First-principles data

Compound & Symmetry & Case & Theory & Remark & Result & measured \\
\hline
BaYbP$_{2}$O$_{6}$ & P312, no. 149 & - & HSE06 hybrid DFT & - & calculated band gap 2.33 eV & - \\
ordered MgSe$_{0.25}$Te$_{0.75}$ & P$\bar{4}$m2, no. 115 & $\mathrm{P_{Se}}$, substitution level 1/4 & r2SCAN meta-GGA & - & substitution energy 2.83 eV & - \\
(010) ordered Hf$_{0.5}$Zr$_{0.5}$O$_{2}$ surface & Pc, no. 7 & 5.0 Å thin film & HSE06@PBE & - & calculated smallest direct gap 5.287 eV & - \\
GeTe & Pm-3m & - & r²SCAN+D4 & - & energy of formation 0.39 eV/atom & GeTe (R3m): formation enthalpy -49.5 kJ/mol (powder, 298 K) \\
K$_{3}$AlF$_{6}$ & P2$_{1}$/c, no. 14 & spin polarization neglected & r²SCAN+rVV10 & - & volume 15.1 Å³/atom & - \\
RbAc$_{2}$CuSeS$_{3}$ & Cmcm, no. 63 & - & r2SCAN meta-GGA & - & density 5.43 g/cm³; energy above competing phases 15 meV/atom; cohesive energy 4.78 eV/atom & - \\
Cs$_{34}$Sr$_{7}$S$_{24}$ & P1, no. 1 & - & r2SCAN meta-GGA & - & net moment 0.00 μB/atom & - \\
Ba$_{2}$BiSb$_{2}$ & Immm, no. 71 & - & r²SCAN+rVV10 & - & density 6.60 g/cm³; energy above competing phases -4 meV/atom; cohesive energy 3.54 eV/atom; states at Fermi level 0.43 per eV per atom & - \\
SnBrCl & Pnma, no. 62 & - & r²SCAN+rVV10 & - & volume 29.7 Å³/atom & - \\
MnBiInTe$_{4}$ & R3m, no. 160 & nanosheet, 1 monolayer & PBE+D3(BJ) & - & cleavage energy 0.46 J/m2 & - \\
ZnAl$_{2}$Se$_{4}$ & I$\bar{4}$, no. 82 & - & DFT-LDA & doubtful: it includes the strain energy of another functional's geometry & energy of formation -0.80 eV/atom & - \\
NdOs$_{4}$B$_{4}$ & P4$_{2}$/n, no. 86 & - & GGA-PBE & - & bulk modulus 257 GPa & - \\
BaPtH6 & No. 148 & - & r²SCAN+rVV10 & - & density 5.99 g/cm³; energy above competing phases 76 meV/atom; cohesive energy 3.27 eV/atom & - \\
full-Heusler Co$_{2}$ZrGa & - & - & GGA-PBE & - & volume 13.9 Å³/atom & - \\
Ra$_{2}$CdBi$_{2}$ & Ibam, no. 72 & - & r²SCAN with spin-orbit coupling & - & spin splitting at the valence edge in r2SCAN 0.000 meV; Rashba coefficient of the valence edge in r2SCAN 0.00 eV Å; spin splitting at the conduction edge in r2SCAN 0.000 meV; Rashba coefficient of the conduction edge in r2SCAN 0.00 eV Å; valley splitting of the valence edge in r2SCAN 0.000 meV & - \\
Ca$_{2}$HgSn & Fm$\bar{3}$m, no. 225 & - & GGA-PBE & - & volume 28.5 Å³/atom & - \\
KZnP & P6$_{3}$/mmc, no. 194 & - & r²SCAN+rVV10 & - & energy of formation -0.58 eV/atom & - \\
HfTi3Ni4Sn4 & P-43m & - & GGA-PBEsol & - & mean electron mass 0.67 m_e & - \\
BaRu$_{2}$P$_{2}$ & I4/mmm, no. 139 & - & r2SCAN meta-GGA & - & phonon-limited resistivity at 300 K along the best direction in r2SCAN 18.32 μΩ cm; ratio of the highest to the lowest resistivity by direction in r2SCAN 1.65; phonon-limited resistivity at 77 K by Ziman's formula in r2SCAN 2.85 μΩ cm; rise of the phonon-limited resistivity with temperature at 300 K in r2SCAN 0.39 % per K; Drude lifetime of the electrons at 300 K in r2SCAN 20.7 fs; plasma energy in r2SCAN 3.35 eV & - \\
CaCrO4 & I41/amd & - & GGA-PBEsol & - & elastic Debye temperature 425.8 K & - \\
VTaNbC3 & P3m1 & neutral Nb vacancy, 24-atom cell & r2SCAN meta-GGA & - & mean outward shift of the defect site's first shell of neighbours 0.020 Å; largest shift of a host atom 0.148 Å & - \\
Ti2WGe2 & Immm & - & r2SCAN meta-GGA & - & energy of formation -0.29 eV/atom & - \\
TaVC$_{2}$ & P$\bar{3}$m1, no. 164 & - & MACE-MPA-0 (machine-learned potential) & - & bulk modulus 324 GPa & - \\
LaPd2 & Fd-3m & - & r2SCAN meta-GGA & - & density 9.74 g/cm³; energy above competing phases 59 meV/atom; cohesive energy 4.84 eV/atom; states at Fermi level 0.41 per eV per atom & - \\
BaCaMgAs$_{2}$ & Cmc2$_{1}$, no. 36 & - & G0W0 from r²SCAN (with r²SCAN's spin-orbit coupling added) & - & calculated least direct gap by G0W0 with spin-orbit coupling 1.88 eV; calculated excess of the least direct gap over the band gap by G0W0 with spin-orbit coupling 0.26 eV & - \\
half-Heusler ZrRhSb & - & - & r2SCAN meta-GGA & - & density 8.40 g/cm³; cohesive energy 5.68 eV/atom & - \\
orthorhombic Ni$_{4}$Nb$_{2}$O$_{9}$ & Pbcn, no. 60 & - & r²SCAN+U & the magnetic order is undecided & largest atomic moment 1.67 μB; magnetisation 0.00 T; lead of parallel spins over the best other order -15 meV per magnetic atom & - \\
Rb$_{2}$PtSe$_{2}$ & Immm, no. 71 & temperature: 300, bands: hse06, carriers: holes, doping: 19 & strained cells' levels (r²SCAN, without spin-orbit coupling) & - & holes' deformation potential 1.1 eV & - \\
Ba$_{2}$ZrHfO$_{6}$ & P4/mmm, no. 123 & - & HSE06@PBE & - & calculated smallest direct gap 5.195 eV & - \\
α-BeSO$_{4}$ & - & - & GGA-PBEsol & - & volume 11.8 Å³/atom & volume 11.59 Å³/atom (diffraction) \\
Be & P6$_{3}$/mmc, no. 194 & at 2.5 GPa & PBE+D3 & - & volume 7.4 Å³/atom & Be (P63/mmc) at ambient pressure: volume 8.11 Å³/atom (diffraction) \\
FeB-type TiSi & Pnma & - & SevenNet-0 (machine-learned potential) & - & volume 14.9 Å³/atom & - \\